Task: estimate the r2SCAN+rVV10 result for TeSe3O (space group P1).
Answer: isochoric specific heat at 298 K 0.299 J/(g K)

Task: estimate the r2SCAN + SOC result for C2H5N3NaO4PS (space group P-1).
Answer: valence spin splitting 0.00 meV, valence spin splitting coefficient α 0.00 eV Å, conduction spin splitting 0.00 meV and conduction spin splitting coefficient α 0.00 eV Å

Q: What does r2SCAN give for Y3Si5ON9 (space group Pbcm)?
A: The shear modulus is 118 GPa, the Young's modulus is 291 GPa, the Poisson ratio is 0.24, the density is 4.26 g/cm³, the hydrostatic bulk modulus is 184 GPa and the universal anisotropy index is 0.02.

Q: What does r2SCAN give for ScMnCu4Ga2 (space group P4/mmm)?
A: The bulk modulus is 121 GPa.

Task: estimate the HSE06 result for Gd2VO8As (space group I-4m2).
Answer: calculated least direct gap 5.05 eV

Q: What does HSEsol give for ZnHg3Se4 (space group P-43m)?
A: The volume is 26.7 Å³ per atom.

Task: estimate the r2SCAN result for Mg2SiO4 (space group Cmc21) (at 20 gigapascals).
Answer: longest distance from Si to its first shell of neighbours 1.829 Å and change in volume -8.204 %

Task: estimate the r2SCAN result for Ag3N3O6SC (space group P-1).
Answer: energy of formation -0.16 eV per atom

Q: What does HSE06 give for a Cd self-interstitial (Cd_{i}) in Cd3MgS4 (space group P-43m) (remark: further charges may be stable)?
A: The transition level above valence band (+2/0) is 2.53 eV and the transition level below conduction band (+2/0) is 0.17 eV.

Task: estimate the HSE06 + SOC result for holes in Ag3HfF7 (space group Cm) (remark: The holes are so heavy that they may hop rather than move in bands, which the calculation assumes).
Answer: Seebeck coefficient at 300 K (doping 1e+18 per cm³) 816 μV/K, Seebeck coefficient at 300 K (doping 1e+19 per cm³) 617 μV/K, Seebeck coefficient at 300 K (doping 1e+20 per cm³) 419 μV/K and Seebeck coefficient at 300 K (doping 1e+21 per cm³) 220 μV/K

Task: estimate the PBEsol result for TaV (space group Cmmm).
Answer: energy of formation 0.09 eV per atom

Task: estimate the r2SCAN result for NpBa3Li2O6 (space group C2/m).
Answer: sizes of spin moments (with spin-orbit coupling, Np) 1.73 μB

Task: estimate the r2SCAN result for RbZnH2Se2O6Cl (space group P2/c).
Answer: bulk over shear modulus 2.11, longitudinal sound speed 3.53 km/s, transverse sound speed 1.90 km/s, mean sound speed 2.12 km/s, Debye temperature 251 K and minimum lattice thermal conductivity 0.64 W/(m K)

Task: estimate the PBEsol result for Ni5ZrSc4 (space group P4/mmm) ([001]–[100] shear strain: +3%).
Answer: density of states within about 0.2 eV of the Fermi level 0.811 states/eV per atom, energy relative to the unstrained cell 2.249 meV/atom and shear stress 1.532 GPa

Task: estimate the r2SCAN+rVV10 result for Fm-3m Rh(100) on P63/mmc SrAgP(10-10).
Answer: shortest distance across 2.26 Å and interface dipole 1.38 eV

Q: What does r2SCAN give for CaMg2In (space group F-43m)?
A: The mean interband ε2 from 800 to 2500 nm is 24.

Q: What does r2SCAN give for In4Ag2EuNa (space group Amm2)?
A: The electrons per atom (filled shells, In 5s) is 1.2, the band centre from the Fermi level (filled shells, In 5s) is -5.58 eV, the electrons per atom (filled shells, In 5p) is 2.2 and the band centre from the Fermi level (filled shells, In 5p) is -2.55 eV.

Task: estimate the HLE17 result for a neutral vacancy on the Cl sublattice (V_{Cl}) in a sheet of AlOCl (24 atoms/cell) (remark: doubtful).
Answer: ionization potential 7.82 eV

Q: What does r2SCAN give for Zr5Si2P2 (space group Cmce)?
A: The resistivity times mean free path along worst axis is 52.6 ×10⁻¹⁶ Ω m².

Task: estimate the r2SCAN result for PtPd2Mg6 (space group P-3m1).
Answer: width of hyperbolic range 0.00 eV and mean interband ε2 from 800 to 2500 nm 31

Q: What does r2SCAN give for RuCaBa2Se6 (space group I4/m)?
A: The net moment is 0.00 μB per atom.

Q: What does r2SCAN give for Pt12NiFe6 (space group R-3)?
A: The calculated band gap with spin-orbit coupling is 0.00 eV.

Task: estimate the PBEsol result for FeNaF3 (space group Cmcm).
Answer: volume 11.5 Å³ per atom
Measurements on it find a volume of 11.95 Å³/atom (300 K, diffraction).

Task: estimate the HSE06 result for a neutral vacancy on the In sublattice (V_{In}) (site 1 of 5) in AlIn5NP5 (space group Cm) (24 atoms/cell) (remark: doubtful: the moment doesn't fit the electron count, so bands are partly filled on this k-mesh).
Answer: calculated widest gap near the Fermi level 0.552 eV, calculated gap between filled and empty levels 0.000 eV, net spin moment of the cell 2.501 μB and largest spin moment on one atom 0.714 μB

Q: What does r2SCAN+rVV10 with HSE06 band edges give for Pd(001) on Ga2O3(010) (β-gallia structure)?
A: The electron barrier is 1.63 eV.
Measurements on Pd on Ga2O3 (β) find a Schottky barrier for electrons of 1.27 eV (single crystal, (010) face, 300 K, internal photoemission).

Task: estimate the r2SCAN+rVV10 result for TaRhS4 (space group Pmn21).
Answer: hole density of states mass 4.7 m_e, effective density of valence states at 300 K 2.6e+20 per cm³ and distance to the next valence band 0.00 eV

Task: estimate the r2SCAN result for SnCuDy3Se7 (space group P63).
Answer: mean Bader basin volume (Dy) 16.9 Å³, mean Bader basin volume (Cu) 15.0 Å³, mean Bader basin volume (Sn) 18.5 Å³ and mean Bader basin volume (Se) 29.6 Å³

Q: What does r2SCAN give for ZrWN (space group Imma) (on the lattice of TiWN)?
A: The resistivity at 300 K is 18.4 μΩ cm.

Q: What does r2SCAN+rVV10 give for Cu2MnSnTe2Se2 (space group C2)?
A: The bulk modulus is 57 GPa.

Q: What does HSE06 give for RbCrPuO6 (space group P21)?
A: The calculated band gap is 3.06 eV.

Task: estimate the r2SCAN+U result for USr2Rb3O6 (space group C2/m).
Answer: net moment 0.08 μB per atom

Q: What does r2SCAN give for Sc2MgNi2 (space group P4/mbm)?
A: The interband ε2 (3 eV) is 11 and the interband ε2 (5 eV) is 5.6.